{"compound": "TiRhPdGa", "space_group": "I-4m2, No. 119", "method": "r²SCAN", "L*": 77, "color coordinate a*": 1, "CIELAB b*": -1, "C*": 1}
{"compound": "Pb2Hf7O16", "space_group": "R-3, No. 148", "system": "+5.4% shear deformation between [1-100] and [0001]", "method": "r²SCAN", "calculated electronic band gap [eV]": 3.70}
{"compound": "antiperovskite Sr3SbN", "space_group": "Pm-3m", "method": "r²SCAN and r²SCAN+rVV10", "total (electronic + ionic) dielectric constant": 27.4}
{"compound": "modified spinel dimagnesium silicate", "method": "r²SCAN", "average volume per atom [Å^3/atom]": 9.6, "observed": "volume 9.61 Å³/atom (diffraction)"}
{"compound": "YCu2Si", "space_group": "Cmcm", "method": "r²SCAN", "compression modulus [GPa]": 107}
{"compound": "K2NpO2Br4", "space_group": "C2/m, No. 12", "method": "HSE06", "calculated smallest direct gap [eV]": 2.86}
{"compound": "Pr3Al4Si6", "space_group": "P-3m1, No. 164", "method": "r²SCAN", "rms atomic displacement of praseodymium per Cartesian direction at 0 K [Å]": 0.035, "rms atomic displacement of aluminum per Cartesian direction at 0 K [Å]": 0.054, "rms atomic displacement of silicon per Cartesian direction at 0 K [Å]": 0.051}
{"compound": "cubic ZnS (110) on top of CaTiO3 (010), fit 4", "method": "r²SCAN+rVV10 with HSE06 band edges", "valence band lineup (ZnS measured from CaTiO3) [eV]": 2.00, "conduction band lineup (ZnS measured from CaTiO3) [eV]": 1.48}
{"compound": "B2NOF7", "space_group": "P1, No. 1", "system": "(010) surface", "method": "r²SCAN+rVV10", "E_surf [J/m2]": 0.21}
{"compound": "Mg2Rh3", "space_group": "C2/m, No. 12", "method": "r²SCAN", "enthalpy of formation [eV atom⁻¹]": -0.35}
{"compound": "Ga4B3Sb7", "space_group": "R3", "method": "MACE-MPA-0 (machine-learned potential)", "elastic stiffness c44 [GPa]": 24.82, "Poisson's ratio (Voigt–Reuss–Hill average)": 0.306, "Vickers hardness (empirical model) [GPa]": 4.236, "polycrystalline longitudinal sound velocity [km/s]": 4.199, "transverse wave speed cT in a polycrystalline solid [km/s]": 2.221, "ΘD (elastic) [K]": 255.3}
{"compound": "HgCdTe2", "space_group": "P-4m2", "system": "In on Cd's site, in the growth that favours it most", "method": "r²SCAN+rVV10 with HSE06 band edges", "remark": "further charges may be stable", "ΔHf (EF = E_VBM + Eg/2) [eV]": -0.15}
{"compound": "Ba2Sr3Sb3", "space_group": "P63/mcm, No. 193", "method": "r²SCAN+rVV10", "interstitial electron count per f.u.": 0.26}
{"compound": "LaPd2Si", "space_group": "Cmcm, No. 63", "method": "r²SCAN", "reflectance trough wavelength [nm]": 560, "reflectance at the dip minimum [%]": 41}
{"compound": "(NH4)2AlB5O10·4H2O", "space_group": "C2221, No. 20", "method": "r²SCAN", "shortest H–O bond length [Å]": 0.97, "shortest N–H bond length [Å]": 1.03, "shortest B–O bond length [Å]": 1.34, "shortest Al–O bond length [Å]": 1.75}
{"compound": "SnH3Cl", "space_group": "Cmc21, No. 36", "system": "at 4 GPa", "method": "r²SCAN+D3(BJ)", "softest optical mode frequency at q = 0 (negative if unstable) [1/cm]": 36.18}